Simulation summary

La₃Ga₂Al₃ [#63]; r²SCAN; worst-axis resistivity scaling figure of merit ρ0 × λ 49.8 ×10⁻¹⁶ Ω m²
Sc2FeZn4Ge2 [I4/mmm], on the lattice of Sc2FeAl4Ge2; r²SCAN; avg. NN distance rNN 2.564 Å; average distance from the Zn site to its 11 nearest neighbors 2.755 Å
tetragonal In₂S₃; r²SCAN; bulk modulus K 57 GPa; vs experiment: bulk modulus = 57 GPa (powder, 300 K, synchrotron X-ray diffraction in a diamond anvil cell)
Rb₂NbO₃ [#12]; r²SCAN; net magnetic moment μ 0.00 Bohr magnetons per atom
NiW₃(PO₄)₆ [#1]; r2SCAN+U and HSE06; optical dielectric constant 3.48; ionic contribution to the dielectric constant 6.66; optical index n 1.86; birefringence 0.066; reflectance R (hν < Eg) 0.091; electronic polarizability 50.0 Å³ per formula unit
ordered W₀.₂₅Mo₀.₇₅S₁.₅Te₀.₅ [#156], ε_biax = -1.2% in the (0001) plane; PBEsol+DMFT; maximum long-time d-shell magnetic moment in the paramagnetic phase 0.016 μB; largest instantaneous d-shell magnetic moment 1.751 μB
K₂NaInAs₂ [#72], at 300 kelvin; r2SCAN+rVV10; intragranular κ_lat along the a axis (grain size 100 nm) 1.3 W/(m K); single-grain lattice thermal conductivity κl (b axis, 100 nm grain) 0.86 W/(m K); κL along c in a single 100 nm grain 1.7 W/(m K)
LaY₂Cu₂ [#127]; r²SCAN; spectral extent of optical hyperbolicity 0.00 eV; avg. Im ε_inter for λ from 800 to 2500 nm 44
Rb3CeP2S8 [P21]; r2SCAN+rVV10; E_hull 0.0 meV/atom; crystal binding energy relative to isolated atoms 4.03 eV/atom; ρ_calc 3.16 g/cm^3
ZrRu2Sn [Fm-3m]; HSE; frequency of the lowest Γ-point optical mode (negative values denote imaginary frequencies) 190.1 cm⁻¹
LiGeSe₂ [#2]; r2SCAN with spin–orbit coupling; SOC-induced valence-band spin splitting 0.00 meV; spin-splitting parameter α of the valence band 0.00 eV Å; spin splitting of the conduction band 0.00 meV; spin-splitting coefficient α for conduction electrons 0.00 eV Å
olivine-type BeAl₂O₄ (101)/Al (111) interface; r2SCAN+rVV10 (remark: this method failed a lab check: a work of adhesion's change between two substrates); ideal work of separation 1.19 J/m²; effective work of adhesion min(W_sep, 2γ_metal) 1.19 J/m²; wetting angle 81 deg
ordered Mg₀.₇₅Cd₀.₂₅S₀.₂₅Te₀.₇₅ [#160]; HSE; CBM effective mass 0.20 m_0
HfW₄Si₃C₈ [#156], ε_biax = +1.5% in the (0001) plane; GGA-PBEsol; DOS within ~0.4 eV of EF 0.451 states/eV per atom; strain energy 6.513 meV/atom; average in-plane normal stress (+ tensile, − compressive) 5.511 GPa
BaCa₂YPt [#123]; r²SCAN; total spin moment (SOC included) 0.25 μB per formula unit
Ta2Au2C [R-3m]; GGA-PBEsol; frequency of the lowest Γ-point optical mode (negative values denote imaginary frequencies) 61.88 cm⁻¹
Fe₁₃Ga₃ [#38]; WC; net magnetic moment μ 1.85 Bohr magnetons per atom
Cr₆Ni₁₆Si₇ G phase; PBEsol+DMFT at 600 K with a fixed double counting; magnetic-ion contribution to the states at the poorer edge of the DMFT gap (0 if there is no gap or a wide band sets it) 0.00 %
Ba3Cu2Cd2Sb4 [P-3m1]; r2SCAN+rVV10; E_hull 31 meV/atom; crystal binding energy relative to isolated atoms 3.37 eV/atom; ρ_calc 6.26 g/cm^3; ΔEf with SOC -0.759 eV/atom
ordered W₀.₅Mo₀.₅S₂ [#51], neutral Va_S defect, at the S-rich extreme; HSE06+D3; E_form 3.42 eV
Co₂AlSi₂ [#164]; rMS-RPBEl; calculated E_gap 0.00 eV
VNbRh6 [P4/mmm]; PET-MAD-S 1.6 (machine-learned potential); frequency of the lowest Γ-point optical mode (negative values denote imaginary frequencies) 114.5 cm⁻¹
ordered In₁.₅Ga₁.₅As₂Bi [#156]; PET-MAD-S 1.6 (machine-learned potential); formation energy -0.23 eV/atom
LiVTe₂ [#12]; r²SCAN; V magnetic moment 2.14 μB; Te magnetic moment -0.12 μB
ScNiAs [#186]; r²SCAN; nearest-neighbour Ni–As distance 2.42 Å; nearest-neighbour Sc–Ni distance 2.59 Å
Pmn2₁ WTe₂ (001)/P4/nmm SrHBr (001) interface; r2SCAN+rVV10; minimum interfacial distance 3.74 Å; interface dipole 0.0218 eV
SrCo(CO₃)₂ [#2]; r2SCAN+U shifted to the HSE06 gap; direct absorption onset at α = 1 μm⁻¹ 5.28 eV; calculated absorption onset relative to the band gap 0.51 eV; direct absorption onset at α = 10 μm⁻¹ 6.79 eV; direct contribution to the absorption coefficient at 589 nm 0.00 per μm; limiting efficiency of a 0.5-micrometre-thick solar cell based on the direct absorption spectrum 0.0 %
Y₅Ag₄Au [#123]; r²SCAN; nearest-neighbour Y–Au distance 3.10 Å; nearest-neighbour Y–Ag distance 3.13 Å
Na₂BCl₅ [#8]; r2SCAN+rVV10 shifted to the HSE06 gap; direct absorption onset at α = 1 μm⁻¹ 5.60 eV; calculated absorption onset relative to the band gap 0.07 eV; direct absorption onset at α = 10 μm⁻¹ 5.65 eV; direct contribution to the absorption coefficient at 589 nm 0.00 per μm; limiting efficiency of a 0.5-micrometre-thick solar cell based on the direct absorption spectrum 0.0 %
B4N3P [Amm2], Si substituting for P, 1 in 8; r²SCAN; lattice parameter a 2.701 Å; b-axis lattice constant 5.552 Å; c lattice constant 7.854 Å; ⟨d⟩ from the doped site to its 4 NNs 1.857 Å; relative change in mean atomic volume 0.233 %
CaYSn₂ [#26]; r²SCAN; shortest Sn–Sn bond length 2.93 Å; nearest-neighbour Ca–Sn distance 3.11 Å; nearest-neighbour Y–Sn distance 3.20 Å
MnSbS2Cl [Pnma], Te substituting for S (5-fold site), 1 in 16; LDA (remark: not the ground state); net μ_spin per cell 40 μB; maximum local spin moment 4.718 μB